[GGA-PBE] ZrTi2O3 (space group No. 189): compression modulus = 201 GPa
[GGA-PBEsol] silver bifluoride (space group No. 166): compression modulus = 46 GPa
[r²SCAN] YNiP (space group No. 194): compression modulus = 133 GPa
[r2SCAN+rVV10] TlTmTe2 (space group No. 194): compression modulus = 37 GPa
[PET-OMAD-S (machine-learned potential)] antiperovskite Sc3InN (space group Pm-3m): compression modulus = 108 GPa
[GGA-PBE] ThAu2Si2 (space group I4/mmm), no spin: compression modulus = 127 GPa
[EAM (force field)] Fe3Ag (space group No. 221): compression modulus = 112 GPa
[GGA-PBEsol] L12 lanthanum tristannide: compression modulus = 64 GPa [observed: bulk modulus = 51.5 GPa (295 K, from elastic constants of the neutron phonon dispersion)]
[GGA-PBE] Ce2B7C (space group No. 26): compression modulus = 194 GPa
[r²SCAN] barium tritelluride (space group No. 113): compression modulus = 26 GPa
[GGA-PBEsol] HfRhCoAl (space group No. 99): compression modulus = 190 GPa
[EAM (force field)] NiAg (space group No. 141): compression modulus = 127 GPa
[GGA-PBEsol] w-aluminum nitride: compression modulus = 202 GPa [observed: bulk modulus = 210 GPa (wurtzite, 300 K)]
[r2SCAN+rVV10] thallium selenate (space group No. 164): compression modulus = 33 GPa
[GGA-PBEsol] niccolite (nickel arsenide), at 8 GPa: compression modulus = 191 GPa
[r2SCAN+rVV10] Ba2AsCl (space group P3m1): compression modulus = 29 GPa
[GGA-PBEsol] delafossite silver indium oxide, +1% biaxial strain in the (0001) plane: compression modulus = 119 GPa
[GGA-PBEsol] rhombohedral germanium telluride, -2.4% biaxial strain in the (0001) plane: compression modulus = 46 GPa [observed: unstrained GeTe (rhombohedral, R3m): bulk modulus = 38.7 GPa (ceramic, 300 K, derived from ultrasonic sound velocities)]
[PET-OMat-S+D3(BJ) (machine-learned potential)] BeZn2S3 (space group No. 156): compression modulus = 82 GPa
[GGA-PBEsol] LiH (space group Fm-3m), at 20 GPa: compression modulus = 98 GPa [observed: LiH (Fm-3m) at ambient pressure: bulk modulus = 35.3 GPa (polycrystal, 298 K, isothermal, 6Li isotope, Born-Mayer fit, static compression)]
[MACE-MPA-0 (machine-learned potential)] AlB2N2P (space group P3m1): compression modulus = 207 GPa